{"formula": "Pr2Mn3Cu9P7 (P-6, Z = 1, 173 K, diffraction)", "source": "experimental", "conventional cell volume": "310.3 Å³, or 14.78 Å³ per atom"}
{"formula": "Sn (β, I41/amd, 4 atoms per cell)", "source": "experimental", "conventional cell volume": "108.1 Å³, or 27.02 Å³ per atom"}
{"formula": "Yb3S4 (Pnma, Z = 4, diffraction)", "source": "experimental", "conventional cell volume": "622.1 Å³, or 22.22 Å³ per atom"}
{"formula": "Cs2KCuF6 (Fm-3m, 40 atoms per cell, diffraction)", "source": "experimental", "conventional cell volume": "703.5 Å³, or 17.59 Å³ per atom"}
{"formula": "HfGePt (Pnma, Z = 4, X-ray diffraction)", "source": "experimental", "conventional cell volume": "199.1 Å³, or 16.59 Å³ per atom"}
{"formula": "Ni3Ge (Cu3Au type, Pm-3m, 4 atoms per cell)", "source": "experimental", "conventional cell volume": "44.97 Å³, or 11.24 Å³ per atom"}
{"formula": "Ni3Sn2S2 (R-3m, hexagonal axes, 21 atoms per cell, powder neutron diffraction at room temperature)", "source": "experimental", "conventional cell volume": "342.4 Å³, or 16.30 Å³ per atom"}
{"formula": "Er2Be2SiO7 (tetragonal, P-421m, Z = 2, 4 K, neutron powder diffraction)", "source": "experimental", "conventional cell volume": "250.2 Å³, or 10.42 Å³ per atom"}
{"formula": "NiI2 (rhombohedral R-3m layered, R-3m, hexagonal axes, 9 atoms per cell, 300 K, hexagonal setting, neutron diffraction)", "source": "experimental", "conventional cell volume": "263.9 Å³, or 29.32 Å³ per atom"}
{"formula": "LiPt7 (Fm-3m, Z = 4, diffraction)", "source": "experimental", "conventional cell volume": "461 Å³, or 14.41 Å³ per atom"}
{"formula": "OsSe2 (C2 (pyrite type), Pa-3, 12 atoms per cell, diffraction)", "source": "experimental", "conventional cell volume": "209.6 Å³, or 17.47 Å³ per atom"}
{"formula": "Li3TeHO4 (P21/m, Z = 2, 293 K, diffraction)", "source": "experimental", "conventional cell volume": "213.3 Å³, or 11.85 Å³ per atom"}
{"formula": "KTh2Se6 (Immm, 18 atoms per cell, 298 K, Guinier X-ray powder diffraction)", "source": "experimental", "conventional cell volume": "516 Å³, or 28.67 Å³ per atom"}
{"formula": "HoSi2Os2 (I4/mmm, Z = 2, diffraction)", "source": "experimental", "conventional cell volume": "164.5 Å³, or 16.45 Å³ per atom"}
{"formula": "Y (β, body-centered cubic, Im-3m, 2 atoms per cell, above 1478 °C)", "source": "experimental", "conventional cell volume": "68.92 Å³, or 34.46 Å³ per atom"}
{"formula": "CO (cubic, molecular centres on fcc lattice, P213, Z = 4, below 62 K)", "source": "experimental", "conventional cell volume": "178.5 Å³, or 22.31 Å³ per atom"}
{"formula": "PtMn (L1_0, P4/mmm, 2 atoms per cell, primitive tetragonal cell)", "source": "experimental", "conventional cell volume": "29.35 Å³, or 14.67 Å³ per atom"}
{"formula": "C8H9N3S (P21, Z = 2, 113 K, diffraction)", "source": "experimental", "conventional cell volume": "401.7 Å³, or 9.56 Å³ per atom"}
{"formula": "Na2In2GeS6 (Cc, 44 atoms per cell, 293 K, diffraction)", "source": "experimental", "conventional cell volume": "1103 Å³, or 25.07 Å³ per atom"}
{"formula": "Np (β, P4/nmm, 4 atoms per cell, 586 K)", "source": "experimental", "conventional cell volume": "81.25 Å³, or 20.31 Å³ per atom"}
{"formula": "CuH12C6S2O12F4 (P-1, 37 atoms per cell, 153 K, diffraction)", "source": "experimental", "conventional cell volume": "387.9 Å³, or 10.48 Å³ per atom"}
{"formula": "VN (fcc, Fm-3m, Z = 4, 1773 K)", "source": "experimental", "conventional cell volume": "73.6 Å³, or 9.20 Å³ per atom"}
{"formula": "Pd3Yb (Pm-3m, Z = 1, 296 K, X-ray diffraction)", "source": "experimental", "conventional cell volume": "65.2 Å³, or 16.30 Å³ per atom"}
{"formula": "UCr2Si2 (ThCr2Si2 type, I4/mmm, Z = 2)", "source": "experimental", "conventional cell volume": "160.7 Å³, or 16.07 Å³ per atom"}
{"formula": "C10H12N2O7 (P1, 31 atoms per cell, 298 K, diffraction)", "source": "experimental", "conventional cell volume": "289.2 Å³, or 9.33 Å³ per atom"}
{"formula": "SrHI (PbFCl type, P4/nmm, Z = 2)", "source": "experimental", "conventional cell volume": "160.5 Å³, or 26.74 Å³ per atom"}
{"formula": "C12H5Cl (P-1, 72 atoms per cell, 200 K, diffraction)", "source": "experimental", "conventional cell volume": "773.9 Å³, or 10.75 Å³ per atom"}
{"formula": "ZnS2 (Pa-3, Z = 4)", "source": "experimental", "conventional cell volume": "211.1 Å³, or 17.59 Å³ per atom"}
{"formula": "Zr2SeN2 (P63/mmc, 10 atoms per cell)", "source": "experimental", "conventional cell volume": "151 Å³, or 15.10 Å³ per atom"}
{"formula": "MnTe (NiAs type, P63/mmc, Z = 2, composition may deviate from nominal)", "source": "experimental", "conventional cell volume": "98.49 Å³, or 24.62 Å³ per atom"}
{"formula": "C4H7O3N3 (P21/c, 68 atoms per cell, 173 K, diffraction)", "source": "experimental", "conventional cell volume": "631 Å³, or 9.28 Å³ per atom"}
{"formula": "Lu2Pd2Pb (P4/mbm, 10 atoms per cell, diffraction)", "source": "experimental", "conventional cell volume": "210.7 Å³, or 21.07 Å³ per atom"}